Computed values

[r²SCAN] monoclinic Na2Sc2TiSe6 (C2/m, no. 12): electron m* (∥ a) = 1.0 mₑ, electron effective mass along [010] = 1.2 mₑ, electron effective mass perpendicular to the ab plane = 3.5 mₑ
[r2SCAN shifted to the HSE06 gap] Li2SrCu2N2 (I41/amd): RI (long-wavelength limit) = 2.96, electronic dielectric constant = 8.75, index of refraction at 589 nm = 2.89, Δn(λ → ∞) = 0.544, birefringence at 589 nm = 0.307, direct absorption onset at α = 1 μm⁻¹ = 1.12 eV
[r²SCAN] Nb2Co2GaBi (I-42d) (remark: doubtful: two programs disagree under PBEsol): electron effective mass = 1.25 mₑ
[HSE06 + spin-orbit coupling] hexagonal TlScS2 (P63/mmc, no. 194): undoped electrical conductivity over relaxation time along the a axis at 900 K = 0.0028 ×10¹⁸ per Ω m s, ratio of c-axis electrical conductivity to relaxation time at 900 K without doping = 0.0066 ×10¹⁸ per Ω m s
[r²SCAN] monoclinic Pd6AgBi2 (C2/m, no. 12): Pd 4d projected DOS at the Fermi level (states/eV per Pd atom) = 0.31, Ag 4d projected DOS at the Fermi level (states/eV per Ag atom) = 0.047, Bi 6s projected DOS at the Fermi level (states/eV per Bi atom) = 0.084, Bi 6p projected DOS at the Fermi level (states/eV per Bi atom) = 0.40
[r2SCAN with HSE06 band edges] orthorhombic Sr2ScGaO5, substitutional Zr on the Sc site, in the growth that favours it most (remark: further charges may be stable): formation energy in the +1 charge state with the Fermi level at the valence band maximum = -2.88 eV
[LDA] trigonal In4Al2N3Sb3 (P3m1, no. 156): theoretical energy band gap = 0.00 eV
[the study of a defect (r2SCAN, against HSE06's band edges)] wurtzite-stannite Cu2ZnGeS4 (Pmn21, no. 31), vacant S site: defect formation energy E_f (EF at midgap, most favorable chemical potentials) = 1.71 eV
[HSE06 + spin-orbit coupling] monoclinic RbLaW2O8 (C2/m, no. 12), n-type carriers (remark: The electrons are so heavy that they may hop rather than move in bands, which the calculation assumes): Seebeck coefficient at 900 K and a carrier concentration of 1e+18 cm⁻³ = -804 μV K⁻¹, Seebeck coefficient at 900 K and a carrier concentration of 1e+19 cm⁻³ = -606 μV K⁻¹, Seebeck coefficient at 900 K and a carrier concentration of 1e+20 cm⁻³ = -408 μV K⁻¹, Seebeck coefficient at 900 K and a carrier concentration of 1e+21 cm⁻³ = -210 μV K⁻¹
[r²SCAN] rhombohedral LaCu3S3 (R-3, no. 148) (remark: without LO-TO splitting): ω_max(Γ) = 318 cm⁻¹
[r²SCAN] monoclinic Ho2SiO5 (P21/c, no. 14), at 300 K: phononic part of the thermal conductivity for heat flow along the crystallographic a axis = 2.2 W/m·K, b-axis lattice thermal conductivity = 2.8 W/m·K, lattice thermal conductivity κl in the c direction = 3.0 W/m·K
[r²SCAN] Ca2Pd3ZnGa4 (P-4m2): G = 17.2 GPa, E = 48.4 GPa, Poisson's ratio ν = 0.41, crystallographic density Dx = 6.53 g cm⁻³, bulk modulus = 84.9 GPa, universal elastic anisotropy index = 1.0
[r2SCAN+U] triclinic FeTiO3 (P1, no. 1): dω/dP of the highest-frequency phonon = 3.3 cm-1/GPa, mode Grüneisen parameter γ(ω_max) = 0.86, minimum of −∂ln ωi/∂ln V over modes with ωi ≥ 50 cm-1 = 0.73, B = 182 GPa [experimental value: FeTiO3 (ilmenite, R-3): bulk modulus 177 GPa (single crystal, isothermal, K' assumed 4, diamond anvil cell XRD)]
[r²SCAN] Heusler Ru2TiSn: theoretical Eg (direct) = 0.20 eV
[r²SCAN] tetragonal Hf4NiIr (I422, no. 97): net spin moment = 0.08 Bohr magnetons per atom
[vdW-DF-cx] delafossite ScCuO2 (R-3m): theoretical energy band gap = 2.34 eV [experimental value: optical gap 3.88 eV (3-layer polytype, powder, UV-vis absorption spectra)]
[r²SCAN] cubic Cu3N: frequency of the lowest Γ-point optical mode (negative values denote imaginary frequencies) = 93.03 cm⁻¹
[r²SCAN] Bi2OS2 (Cmc21), (010) surface, ending in S over Bi: surface energy = 0.35 J/m²
[r2SCAN+rVV10] RbAgSbCl6 (P312): electric field gradient (EFG) Vzz at rubidium nuclei = -1.52 ×10²¹ V/m², ηQ(Rb) = 0.00, Rb quadrupolar coupling constant CQ (absolute value) = 4.91 MHz, max. NQR freq. (Rb) = 2.46 MHz, electric field gradient (EFG) Vzz at silver nuclei = 2.16 ×10²¹ V/m², ηQ(Ag) = 0.00
[r2SCAN+rVV10] rhombohedral BaCoCu2 (R-3m, no. 166): DOS within ~0.2 eV of EF = 0.535 states/eV per atom, ⟨vF⟩ = 3.617 10⁵ m/s, spin polarization around the Fermi energy = -23.03 %, highest spin magnetic moment among all atomic sites = 2.029 μB
[r²SCAN] hexagonal Ta6NiGa2 (P-62m, no. 189): G = 103 GPa, E = 266 GPa, Poisson's ratio ν = 0.29, crystallographic density Dx = 14.3 g cm⁻³, bulk modulus = 208 GPa, universal elastic anisotropy index = 0.10
[HSE06] monoclinic CsRbRu2S4 (Cm, no. 8): largest unsigned sphere-projected magnetic moment among ruthenium sites = 1.22 μB
[r2SCAN shifted to the HSE06 gap] orthorhombic TlPu2F7 (Cmmm, no. 65): index of refraction for a-polarized light (589 nm) = 1.60, b-axis refractive index at 589 nm = 1.60, refractive index for 589 nm light polarised parallel to the c-axis = 1.62
[r2SCAN+rVV10] rhombohedral AgSn2Se3S (R-3m, no. 166): average QTAIM charge of Ag = 0.39 e, average QTAIM charge of Sn = 1.30 e, average QTAIM charge of Se = -0.71 e, average QTAIM charge of S = -0.87 e